Calculated properties

zincite (zinc oxide), +2.25% equibiaxial strain in (0001) by DFT-LDA → hole mass (harmonic mean over directions) 0.495 m_e, energy relative to the unstrained cell 7.616 meV/atom, mean in-plane stress, positive in tension 4.689 GPa [expt.: unstrained ZnO (wurtzite, P63mc): hole mass 0.59 m_e (single value)]
Ta2SeS2 (No. 160) by r2SCAN+rVV10 → net magnetic moment 0.00 μB per atom
CaSnN2 (No. 166) by r²SCAN → density-of-states mass of the electrons 0.20 mₑ, electron mass in the lightest direction 0.20 mₑ, electron mass in the heaviest direction 0.22 mₑ, electrons' distance to the next band at their edge 2.34 eV, density-of-states mass of the holes 2.89 mₑ, hole mass in the lightest direction 0.64 mₑ
FeCr3S6 (No. 148) by r²SCAN → volume 17.5 Å³ per atom
potarite (PdHg) (P4/mmm) by a learned potential, harmonic, on a structure that the potential relaxed and DFT didn't → lowest optical phonon at Γ (negative if imaginary) by a learned potential 135 cm⁻¹, highest phonon at Γ without the LO shift by a learned potential 172 cm⁻¹, lowest phonon among the waves that double the cell (negative if imaginary) by a learned potential 46 cm⁻¹, most imaginary phonon (negative, or 0 if there is none) by a learned potential 0 cm⁻¹, top of the phonon spectrum by a learned potential 178 cm⁻¹, mean phonon frequency by a learned potential 110 cm⁻¹
Sc2O2Se (No. 194) by r2SCAN, of the electrons alone, at long wavelengths → refractive index 2.540, birefringence 0.010
CsTiCl4 (No. 127) by r2SCAN+U+rVV10 → density 3.06 g/cm³, energy above competing phases 72 meV/atom
WMo2 (No. 12), (001) in-plane biaxial strain of +2%, no out-of-plane cell relaxation by EAM (force field) → energy relative to the unstrained cell 25.55 meV/atom, mean in-plane stress, positive in tension 12.41 GPa
LiGeSbTe3 (R3m) by r2SCAN+rVV10 → lowest optical vibration at Γ 27 cm⁻¹, highest vibration at Γ, with the longitudinal shift 353 cm⁻¹
rock-salt RbH (Fm-3m) by DFT-LDA → volume 23.4 Å³ per atom [expt.: volume 27.50 Å³/atom (diffraction)]
FeSi-type RuGe(001) slab, 9.8-Å-thick slab by GGA-PBE → surface energy 1.61 J/m²
K3Ni2F8 (No. 65) by r2SCAN+U → net magnetic moment 0.00 μB per atom
Cs3Rh4Zn2As6(001) slab (No. 139) by r2SCAN+rVV10 → surface energy 0.48 J/m²
MgAuCd (No. 107) by GGA-PBEsol → density 10.07 g/cm³, states at Fermi level 0.27 per eV per atom
Li4Ba3Si2N6 (No. 12) by r²SCAN → density 4.79 g/cm³, energy above competing phases 20 meV/atom, cohesive energy 4.34 eV/atom
CoGe (Pm-3m) by GGA-PBEsol → volume 12.0 Å³ per atom
Na2Mg3C6Cl8 (No. 164) by r2SCAN+rVV10 → density 2.22 g/cm³, energy above competing phases 26 meV/atom, cohesive energy 4.87 eV/atom
tin(II) iodide (No. 59) by r²SCAN → density-of-states mass of the electrons 1.55 mₑ, electron mass in the lightest direction 0.08 mₑ, electron mass in the heaviest direction 6.07 mₑ, electrons' distance to the next band at their edge 0.00 eV, density-of-states mass of the holes 1.39 mₑ, hole mass in the lightest direction 0.23 mₑ
CuGaSiO4 (No. 9), +0.5% equibiaxial strain in (001) by HSE → calculated smallest direct gap 2.346 eV
Rb2HgPdF6 (No. 87) by r²SCAN → calculated least direct gap 1.24 eV
cristobalite-like boron arsenate, uniaxially strained by +3% along [110] by GGA-PBE → lattice constant a 4.660 Å, lattice constant c 6.786 Å, density 3.376 g/cm³, mean distance to the nearest neighbour 1.523 Å, shortest distance from O to its first shell of neighbours 1.482 Å, longest distance from O to its first shell of neighbours 1.483 Å [expt.: unstrained BAsO4 (I-4): density 3.64 g/cm³; unstrained BAsO4 (tetragonal, I-4): a = 4.467, c = 6.79 Å]
Cd3GaSb3 (No. 138) by r2SCAN+rVV10 → net magnetic moment 0.00 μB per atom
TiVO4 (No. 29) by r2SCAN+U → density 4.96 g/cm³, energy above competing phases 111 meV/atom
ErBiGeO5 (Pbca) by r²SCAN → formation energy -2.42 eV per atom
L12 TiRh3 by GGA-PBEsol → electron-phonon coupling constant λ 0.390, electrons' mean free path at 300 K 7.183 nm
chalcopyrite zinc silicon nitride by r2SCAN+rVV10 → density 4.96 g/cm³, energy above competing phases 6 meV/atom, cohesive energy 5.04 eV/atom
antifluorite potassium sulfide, Se incorporated on the S sublattice (Se_S), sublattice concentration 1/8 by HSE06@PBE → calculated widest gap near the Fermi level 3.172 eV, calculated gap between filled and empty levels 3.172 eV
2H-silicon carbide (No. 186), -0.75% equibiaxial strain in (0001) by r²SCAN → energy relative to the unstrained cell 2.676 meV/atom, mean in-plane stress, positive in tension -4.867 GPa
K2NiF4-type Rb2MgF4 (I4/mmm) by r2SCAN+rVV10 → density 4.06 g/cm³, energy above competing phases -8 meV/atom, cohesive energy 4.41 eV/atom
vanadium dihydride (No. 225), cell parameters taken from NbH2 by r²SCAN (remark: doubtful) → Drude plasma energy (mean over directions) 4.462 eV, resistivity times mean free path, ρλ (mean over directions) 9.643 10⁻¹⁶ Ω m²
cubic zinc indium sulfide, cell parameters taken from CdIn2S4 by GGA-PBEsol → hole mass (harmonic mean over directions) 0.988 m_e
c-boron nitride, at a pressure of 5 GPa by GW (G0W0 from PBE) → calculated band gap 6.07 eV [expt.: BN (zincblende, F-43m) at ambient pressure: band gap 6.4 eV (300 K, indirect)]